DFT results

We ran r2SCAN on TbPS (space group Pnma) and found that its bulk over shear modulus is 1.54, its longitudinal sound speed is 5.18 km/s, its transverse sound speed is 3.06 km/s, its mean sound speed is 3.39 km/s, its Debye temperature is 370 K and its minimum lattice thermal conductivity is 0.85 W/(m K).
We ran LDA on HfV3C2N2 (space group P3m1) (at the lattice parameters of HfTa3C2N2) and found that its density of states within about 0.2 eV of the Fermi level is 0.895 states/eV per atom, its spin polarisation near the Fermi level is 8.81 % and its largest spin moment on one atom is 0.361 μB.
When SrTi4(PO4)6 (space group R-3) is calculated with HSE06 + SOC, the mean electron mass is 23.00 electron masses.
When HgInAsSe (space group R3m) is calculated with HSE06, the calculated gap between filled and empty levels is 0.199 eV.
We ran r2SCAN on the (10-11) surface of Sr2Ni3CuSi2 (space group P3m1) (ending in Ni over Cu) and found that its work function is 3.39 eV.
We ran r2SCAN on Ba2V2TeO10 (space group Pbca) and found that its volume is 14.1 Å³ per atom.
We ran HSE06 + SOC on mobile holes (h⁺) in beta-CsPbBr3 and found that its highest power factor over relaxation time (with a coefficient of at least 100 microvolt per K, 900 K) is 9.3 ×10¹⁰ W/(m K² s).
When spinel ZnAl2S4 is calculated with a hybrid's calculation of manganese's light (HSE06 ΔSCF on r²SCAN+U's structure, scaled to measurement), the energy of Mn²⁺'s emission is 2.1 eV.
When AgCu(SeO4)2 (space group P-1) is calculated with r2SCAN, the energy of formation is -0.58 eV per atom.
When Ba6CeO8 (space group Fm-3m) is calculated with r²SCAN+rVV10, the density is 5.65 g/cm³, the energy above competing phases is 33 meV/atom and the cohesive energy is 5.72 eV/atom.
When Ni50W28B22 glass is calculated with r2SCAN (remark: a learned potential made the glass), the Kubo-Greenwood resistivity at 300 K is 157 μΩ cm.
When CaMgAl4C4 (space group P-3m1) is calculated with r2SCAN, the density is 3.01 g/cm³, the energy above competing phases is 5 meV/atom and the cohesive energy is 5.13 eV/atom.
When a (001) slab of ScNiCuSi2 (space group I-4m2) (terminated by Sc over Si) is calculated with r2SCAN, the work function is 3.07 eV.
We ran r2SCAN on a (111) slab of tetragonal MnCuAs (space group P4/nmm) (terminated by As over Mn) and found that its work function is 4.37 eV.
We ran r2SCAN on Ni5Pt2Ga2 (space group C2/m) and found that its energy of formation is -0.27 eV per atom.
We ran r²SCAN with HSE06 band edges on C_As in Mg3As2 (space group Ia-3) (8a (0, 0, 0)) (remark: further charges may be stable) and found that its transition level above valence band (0/-1) is 0.25 eV and its transition level below conduction band (0/-1) is 1.80 eV.